We ran r²SCAN on Cu2Al9 (space group P2_1/c) and found that its unit-cell parameter a is 6.160 Å, its length of lattice vector b is 6.268 Å, its lattice parameter c is 8.889 Å, its density is 3.614 g/cm³, its average nearest-neighbor distance ⟨d_NN⟩ is 2.489 Å and its β (conventional cell) is 97.89 °.

We ran GGA-PBEsol on ilmenite-type LiNbO3 (space group R-3) and found that its unit-cell parameter a is 5.195 Å and its lattice parameter c is 14.18 Å. Experiment gives it a = 5.212, c = 14.356 Å (powder, Powder X-ray Rietveld refinement).

We ran r²SCAN on HfZrTa2Si2 (space group I4mm) and found that its unit-cell parameter a is 3.834 Å, its lattice parameter c is 14.64 Å, its density is 10.61 g/cm³, its average nearest-neighbor distance ⟨d_NN⟩ is 2.740 Å and its minimum distance between any two atoms is 2.711 Å.

We ran r²SCAN on Mo incorporated on the Nb sublattice (Mo_Nb) in Nb2CuC MAX phase (1 out of 16) and found that its unit-cell parameter a is 3.129 Å, its lattice parameter c is 13.09 Å, its average bond length at the dopant site (3 nearest neighbors) is 2.094 Å and its relative change in volume per atom is -0.580 %.

When tolovkite (IrSbS) is calculated with r²SCAN, the unit-cell parameter a is 6.074 Å, the density is 10.26 g/cm³ and the average nearest-neighbor distance ⟨d_NN⟩ is 2.485 Å. As measured, it has a = 6.027 Å (tolovkite) and a density of 10.5 g/cm³ (tolovkite).

We ran r²SCAN on Zn incorporated on the In sublattice (Zn_In) in wolframite InTaO4 (space group P2/c) (Zn doping level: 12.5%) and found that its unit-cell parameter a is 4.826 Å, its length of lattice vector b is 5.796 Å, its lattice parameter c is 5.150 Å, its average bond length at the dopant site (6 nearest neighbors) is 2.114 Å and its relative change in volume per atom is -0.743 %.

When S substituting for At (site 1 of 2) in LaFAt2 (space group R3m) (1 in 14) is calculated with r2SCAN+D3(BJ), the unit-cell parameter a is 4.282 Å, the lattice parameter c is 24.72 Å, the average bond length at the dopant site (6 nearest neighbors) is 2.937 Å and the relative change in volume per atom is -0.946 %.

When CdZnSnSe4 (space group I-4) is calculated with r²SCAN, the unit-cell parameter a is 5.841 Å and the lattice parameter c is 11.28 Å.